Simulation summary

HSE06 + SOC run on orthorhombic CaPt3O6 (No. 65), CB electrons finished: Seebeck coefficient S at T = 300 K and doping concentration 1e+18 cm⁻³ = -618 uV/K, Seebeck coefficient S at T = 300 K and doping concentration 1e+19 cm⁻³ = -421 uV/K, Seebeck coefficient S at T = 300 K and doping concentration 1e+20 cm⁻³ = -232 uV/K, Seebeck coefficient S at T = 300 K and doping concentration 1e+21 cm⁻³ = -91 uV/K
DFT-r2SCAN run on orthorhombic Ba3Au3Zn2 (No. 63) (remark: metallic, and in good metals electrons carry most of the heat) finished: B/G ratio = 2.77, v_l = 2.41 km s⁻¹, shear wave velocity = 1.19 km s⁻¹, average sound velocity = 1.33 km s⁻¹, θ_D = 128 K, lower limit of lattice thermal conductivity = 0.28 W m⁻¹ K⁻¹
DFT-r2SCAN run on hexagonal W2AlB (No. 194) (remark: metallic, and in good metals electrons carry most of the heat) finished: B/G ratio = 1.78, v_l = 5.55 km s⁻¹, shear wave velocity = 3.14 km s⁻¹, average sound velocity = 3.50 km s⁻¹, θ_D = 436 K, lower limit of lattice thermal conductivity = 1.2 W m⁻¹ K⁻¹
DFT-r2SCAN run on orthorhombic Ba2Pt2Au (No. 64) finished: heat of formation = -0.8 eV atom⁻¹
DFT-r2SCAN run on monoclinic BaCaSiO4 (No. 11) finished: atomic volume = 15 Å3/atom [experiment: BaCaSiO4 (P63mc): volume 13.17 Å³/atom (diffraction)]
DFT-HSE06 run on tetragonal germanium ditelluride (GeTe2) (No. 122) finished: calculated min. direct gap = 1.59 eV, calculated band gap with SOC = 0.58 eV [experiment: GeTe2 (phase not stated): optical gap 0.82 eV (film, annealed at 100 °C, partly crystallised, Tauc plot)]
DFT-r2SCAN run on orthorhombic YPdSn (No. 62) finished: Fermi-level DOS projected onto Y 4d orbitals (per eV per Y atom) = 0.56, Fermi-level DOS projected onto Pd 4d orbitals (per eV per Pd atom) = 0.21, Fermi-level DOS projected onto Sn 5s orbitals (per eV per Sn atom) = 0.021, Fermi-level DOS projected onto Sn 5p orbitals (per eV per Sn atom) = 0.42
DFT-r2SCAN run on orthorhombic NiRu2Pt (No. 25) finished: calculated E_gap = 0.0 eV
DFT-r2SCAN run on HfTaIr6 (P4/mmm) finished: reflection dip wavelength λ_dip = 700 nm, minimum reflectance of the dip = 47 %
DFT-r2SCAN run on orthorhombic Ru2RhAl3 (No. 65) finished: occupation n_4d per Ru atom = 7.6, occupied Ru 4d band center relative to the Fermi level = -2.06 eV, occupation n_4d per Rh atom = 8.5, occupied Rh 4d band center relative to the Fermi level = -2.74 eV, occupation n_3p per Al atom = 2.0, occupied Al 3p band center relative to the Fermi level = -3.78 eV
M06-SX run on rhombohedral NiMoF6 (No. 148) finished: calculated E_gap = 2.9 eV
r2SCAN+rVV10 run on trigonal Zr2SnSe3Te3 (No. 156), keeping the Zr2TiSe3Te3 lattice finished: wavenumber of the lowest-lying optical phonon at the Brillouin zone centre (negative if imaginary) = 17.37 1/cm
r2SCAN+U run on trigonal BiNiPoO6 (No. 163) finished: nearest-neighbour Ni–O distance = 2.04 angstrom, nearest-neighbour Po–O distance = 2.06 angstrom, nearest-neighbour Bi–O distance = 2.26 angstrom
r2SCAN with the coupling to phonons run on monoclinic Ti3Nb2Mo (No. 11) finished: r2SCAN Sommerfeld coefficient = 24.47 mJ/(mol K²)
HSE06 + SOC run on Al5Sb3Te3 (Pmm2), electrons finished: maximum PF/τ at 300 K = 15 ×10¹⁰ W/(m K² s), maximum PF/τ at 600 K = 49 ×10¹⁰ W/(m K² s), maximum PF/τ at 900 K = 87 ×10¹⁰ W/(m K² s)
DFT-r2SCAN run on hexagonal holmium(III) hydroxide finished: mean phonon frequency ⟨ω⟩ for Ho atoms = 133 1/cm, mean phonon frequency ⟨ω⟩ for O atoms = 404 1/cm, mean phonon frequency ⟨ω⟩ for H atoms = 1619 1/cm